HSE06 gives the (010) surface of Ga6P5Sb (Cm) (11.7 Å film) a theoretical band gap of 1.1 eV.
r2SCAN predicts that the (110) surface of Ba2SrCa (F-43m) (9.9 Å film) has a theoretical band gap of 0.0 eV.
HSE06 predicts that ZrTiS4 (C2/m) has a theoretical band gap of 1.1 eV.
HSE06 gives AgPu(PO4)2 (P-1) a theoretical band gap of 2.3 eV.
HSE06+D3 predicts that GaS (gallium monosulfide) (R-3m) has a theoretical band gap of 2.2 eV. Experimentally, GaS (3-layer polytype, R-3m) has a band gap of 2.55 eV (film, room-temperature photoluminescence).
r2SCAN gives K3Th2NpN6 (C2/m) a theoretical band gap of 0.8 eV.
HSE06 gives IrPtP4 (P21/c) a theoretical band gap of 0.9 eV.
r²SCAN+rVV10 gives In2Al3P4As (R3m) a theoretical band gap of 0.9 eV.
WC gives Mg2GeO4 (magnesium orthogermanate) (Fd-3m) (at 10 GPa) a theoretical band gap of 3.8 eV. As measured, Mg2GeO4 (spinel, Fd-3m) has an optical gap of 5.1 eV (film, spectroscopic ellipsometry).
N12 gives Sr2ScSbO6 (R-3) a theoretical band gap of 3.7 eV.
r2SCAN predicts that Ca8Ni2Zn (Cm) has a theoretical band gap of 0.0 eV.
HSE06 gives ZrTe2Br2 (C2/m) a theoretical band gap of 0.7 eV.
B3LYP gives F (elemental fluorine) (R-3m) a theoretical band gap of 6.1 eV.
HSE06 gives TiMoSi2C4 (P3m1) (at 16 GPa) a theoretical band gap of 0.0 eV.
HSE06 predicts that Eu2Pd3Si (R-3m) has a theoretical band gap of 0.0 eV.
HSE06 predicts that GaV2S4 (Imm2) has a theoretical band gap of 0.6 eV.
HSE06 gives Ba2GdInSe5 (Cmc21) (structure relaxed with r2SCAN+rVV10) a theoretical band gap of 2.0 eV. In the lab, it shows a band gap of 2.24 eV (diffuse reflectance).
HSE06 predicts that MgMoN2 (P63/mmc) has a theoretical band gap of 1.5 eV.
r²SCANh gives Cu2Ti3V(PO4)6 (P1) a theoretical band gap of 0.3 eV.
r²SCAN+rVV10 predicts that Cs2Sr2BiSb (P4mm) has a theoretical band gap of 1.5 eV.
HSE06 predicts that Ni3O2(BO3) (Pbam) has a theoretical band gap of 0.9 eV.
PBEsol gives ZrNbMn2 (I41/amd) (alternating spin-up and spin-down (110) planes) a theoretical band gap of 0.0 eV.
HSE06 gives zircon (ZrSiO4) a theoretical band gap of 6.5 eV. Experimentally, it has a band gap of 6.5 eV (body-centred tetragonal, approximate experimental value).
HSE06 predicts that Ga2Ti2O7 (P21/c) has a theoretical band gap of 5.0 eV.
HSE06 gives Na3Ag3Sb2 (R-3m) a theoretical band gap of 0.7 eV.
r²SCAN+D4 predicts that LiLa2CuO2Te2 (P-4m2) has a theoretical band gap of 2.1 eV.
r2SCAN gives NbCo4Cu (F-43m) a theoretical band gap of 0.0 eV.
r2SCAN predicts that CdBi2Te2Se2 (C2) has a theoretical band gap of 0.5 eV.
r²SCAN+D3(BJ) predicts that Rb2PdF6 (P-3m1) has a theoretical band gap of 2.7 eV.
HSE06 predicts that Hg2SnGeAs4 (I-4) has a theoretical band gap of 0.0 eV.
HSE06 gives ZrCoPtIn (F-43m) a theoretical band gap of 0.0 eV.
r2SCAN predicts that Ti6CrIr5 (Cmmm) has a theoretical band gap of 0.0 eV.